MoSe2 on SiH | r2SCAN+rVV10 with HSE06 band edges (remark: this method failed a lab check: barrier for holes) | valence band offset of SiH with respect to MoSe₂ 0.0584 eV
Y4PtCu3 [Pmm2] | HSE06 | calculated band gap 0.00 eV
NaBrO₃ [P2₁3] | HSEsol | enthalpy of formation -0.57 eV per atom [measured: formation enthalpy = -334.1 kJ/mol (298.15 K, National Bureau of Standards evaluation of thermochemical measurements)]
magnesium gallium vanadium oxide (MgGa₂V₃O₈) [C2/m] | r2SCAN+U | Vzz(Mg) -0.36 ×10²¹ V/m² | size of the Mg NMR quadrupolar coupling CQ 1.71 MHz | highest-frequency Mg NQR line 0.513 MHz | EFG asymmetry parameter η at the Ga site 0.96
rubidium lithium gold antimonide (RbLi₂Au₂Sb₂) [R3̄m] | r2SCAN+rVV10 | reflectance at 450 nm 30 % | reflectance at 550 nm 39 % | reflectance at 633 nm 45 % | reflectance at 650 nm 46 %
matlockite-structured BiOCl(001)/Fe(110) interface | r2SCAN+rVV10 (remark: this method failed a lab check: a work of adhesion's change between two substrates) | ideal work of separation (W_sep) 0.66 J/m² | effective work of adhesion min(W_sep, 2γ_metal) 0.66 J/m² | contact angle θ 140 degrees
CsAsSe₂ [Pbca] | r2SCAN+rVV10 | Vzz(Cs) -4.37 ×10²¹ V/m² | EFG asymmetry parameter η at the Cs site 0.39 | size of the Cs NMR quadrupolar coupling CQ 0.363 MHz | highest-frequency Cs NQR line 0.077 MHz | Vzz(As) -20.0 ×10²¹ V/m² | EFG asymmetry parameter η at the As site 0.28
Ba₂PdAg intermetallic [P2₁/m] | r²SCAN | Vzz(Pd) 4.99 ×10²¹ V/m² | EFG asymmetry parameter η at the Pd site 0.11 | size of the Pd NMR quadrupolar coupling CQ 79.7 MHz | highest-frequency Pd NQR line 23.8 MHz | Vzz(Ag) 8.06 ×10²¹ V/m² | EFG asymmetry parameter η at the Ag site 0.48
I-42d CdSnP2(100) on Fm-3m Ba2MgWO6(100) | r2SCAN+rVV10 with HSE06 band edges | valence band offset of CdSnP₂ with respect to Ba₂MgWO₆ 2.25 eV | conduction band offset of CdSnP₂ with respect to Ba₂MgWO₆ -0.84 eV
4H-SiC, titanium at the silicon position (TiSi), lattice site 2a (0 0 0), growth environment most favourable for its incorporation | r2SCAN with HSE06 band edges | formation energy (charge 0, Fermi level at VBM) 2.33 eV | formation energy (charge -1, Fermi level at VBM) 5.56 eV | formation energy (charge -2, Fermi level at VBM) 9.59 eV
Ca₄GeN₄ [P2₁/c], vacant calcium site (VCa), Wyck. 4e, frac. coords [0.35, 0.66, 0.23] | r2SCAN with HSE06 band edges | zero-phonon line energy E_ZPL for capture of an electron by the defect with charge -1 1.30 eV | Franck-Condon shift dFC for capture of an electron by a center of charge -1 0.66 eV | average phonon energy ⟨ħω⟩ for electron trapping at a defect of charge -1 56 meV | S (Huang–Rhys, lower bound) for e⁻ capture at q = -1 11.9 | classical barrier for nonradiative electron capture in the -1 charge state 0.15 eV | PL peak position for radiative electron capture by the -1 charge state 0.63 eV
C₈H₅Cl₂NO [P2₁/c] | r2SCAN+rVV10 | size of the N NMR quadrupolar coupling CQ 3.16 MHz | highest-frequency N NQR line 2.66 MHz
Ti12SnBi3 [Pmmm] | r²SCAN | crystal density 7.36 g/cm^3
α-O, initial space group C2/c | HSE06+D3 | net magnetic moment μ 1.00 μ_B/atom
titanium rhodium silicide (TiRhSi) [P6₃/mmc] | r²SCAN | atomic volume 14.0 A^3/atom
GdCu₄In intermetallic [F4̄3m], (110) surface, top layer a half layer of Cu, then GdCu₂In | r²SCAN | local magnetic moment of the topmost Gd atoms 7.08 Bohr magnetons
rhombohedral LaAlO₃ | LAK | enthalpy of formation -3.57 eV per atom [measured: formation enthalpy = -3588 kJ/mol for La2Al2O6, or -3.7185 eV/atom (298 K)]
BaAsF [Cmcm], ε_biax = +1% in the (001) plane | r²SCAN (remark: doubtful) | density of states N(E) averaged over approximately EF ± 0.2 eV 0.165 states/eV per atom
vanadium tantalum silicide (VTa₂Si₂) [P4/mbm] | r²SCAN | lattice parameter a 6.460 Å | cell parameter along the c axis 3.554 Å | crystal density 10.50 g/cm^3 | mean NN distance 2.475 Å | average distance d_avg from V to the 4 nearest atoms 2.531 Å
AgNO3 [R3m], electrons | r2SCAN with spin–orbit coupling | Seebeck coefficient at 600 K and a carrier concentration of 1e+18 cm⁻³ -609 μV K⁻¹ | Seebeck coefficient at 600 K and a carrier concentration of 1e+19 cm⁻³ -412 μV K⁻¹ | Seebeck coefficient at 600 K and a carrier concentration of 1e+20 cm⁻³ -222 μV K⁻¹ | Seebeck coefficient at 600 K and a carrier concentration of 1e+21 cm⁻³ -80 μV K⁻¹
zinc cobalt iron oxide (Zn₃CoFe₈O₁₆) [P4̄m2] | r2SCAN+U | formation energy relative to the convex hull 3 meV per atom | crystal density 5.27 g/cm^3
YSc [Pmma], (100) surface, ending in YSc over YSc | r²SCAN | out-of-plane displacement of outer yttrium atoms (positive away from the slab centre) 0.01 Å | out-of-plane displacement of outer scandium atoms (positive away from the slab centre) -0.10 Å
LaPdSn₃ intermetallic [Pmn2₁] | r²SCAN | plasma energy ħω_p 3.02 eV | square root of the mean-square Fermi velocity 6.02 ×10⁵ m/s | ρλ 34.9 ×10⁻¹⁶ Ω m² | ωp,min 2.05 eV | ωp,max 3.75 eV | resistivity–mean free path product along the best axis 25.8 ×10⁻¹⁶ Ω m²
silver vanadium sulfide (AgV₄S₈) [F4̄3m] | r²SCAN | position of the reflectivity dip 560 nm | reflectance at the dip 24 %